hexagonal CdO (space group P6_3/m, no. 176)
functional: r2SCAN shifted to the HSE06 gap
refractive index at long wavelengths: 2.03
electronic permittivity: 4.13
refractive index at 589 nm: 2.18
birefringence at long wavelengths: 0.084
birefringence at 589 nm: 0.154
onset of direct absorption at 1 per μm: 1.49 eV
observed: CdO (Fm-3m): refractive index = 2.49 (at 670.8 nm, 298 K), electronic permittivity = 5.4

trigonal Ca3TeS2 (space group P-3m1, no. 164)
functional: r2SCAN+rVV10 shifted to the HSE06 gap
refractive index at long wavelengths: 2.28
electronic permittivity: 5.20
refractive index at 589 nm: 2.41
birefringence at long wavelengths: 0.004
birefringence at 589 nm: 0.013
onset of direct absorption at 1 per μm: 2.94 eV

trigonal TlCdAsBr6 (space group P312, no. 149)
functional: r2SCAN+rVV10 shifted to the HSE06 gap
refractive index at long wavelengths: 2.24
electronic permittivity: 5.02
refractive index at 589 nm: 2.40
birefringence at long wavelengths: 0.014
birefringence at 589 nm: 0.018
Abbe number: 9.5

tetragonal C24H20AlCl4P (space group I-4, no. 82)
functional: r2SCAN+rVV10 shifted to the HSE06 gap
refractive index at long wavelengths: 1.78
electronic permittivity: 3.18
refractive index at 589 nm: 1.83
birefringence at long wavelengths: 0.072
birefringence at 589 nm: 0.081
Abbe number: 24